First-principles data

Crystal & Space group & Case & Method & Remark & Result & measured \\
\hline
Ca₂LaFe₂GaO₈ & Pm & - & r2SCAN+U & - & nearest neighbours (Fe–O) 1.85 Å; nearest neighbours (Ga–O) 1.93 Å; nearest neighbours (Ca–O) 2.30 Å; nearest neighbours (La–O) 2.42 Å & - \\
In₂GaAlP₄ & P3m1 & under 6 GPa & GGA-PBEsol & - & volume 21.2 Å³ per atom & - \\
Y₄Ag₂ZnAl & R-3m & - & GGA-PBEsol & - & density of states within about 0.2 eV of the Fermi level 0.967 states/eV per atom; shear modulus (Hill average) 27.39 GPa; Young's modulus (Hill average) 72.85 GPa; elastic constant C11 115.8 GPa; elastic constant C12 55.24 GPa; elastic constant C13 43.67 GPa & - \\
yttrium thiophosphate & P-1 & - & r2SCAN+rVV10 & - & volume 23.6 Å³ per atom & YPS4 (I41/acd): volume = 22.47 Å³/atom (diffraction) \\
Ir(001) on MgO(110) (rock salt structure) & - & - & r2SCAN+rVV10 & this method failed a lab check: a work of adhesion's change between two substrates & work of separation 2.17 J/m²; work of adhesion (at most twice the metal's surface energy) 2.17 J/m²; contact angle 113 degrees & - \\
Li₄PmHo₃Te₈ & R-3m & - & r2SCAN+rVV10 & - & distance to the next valence band 0.00 eV & - \\
Pd₅In & C2/m & - & r²SCAN & - & states at the Fermi level 0.69 per eV per atom & - \\
ErCo₄B & P6/mmm & - & r²SCAN & - & absorption of a small sphere in water (400 to 700 nm) 15 μm²/μm³; absorption of a small sphere in water (700 to 1350 nm) 4.1 μm²/μm³ & - \\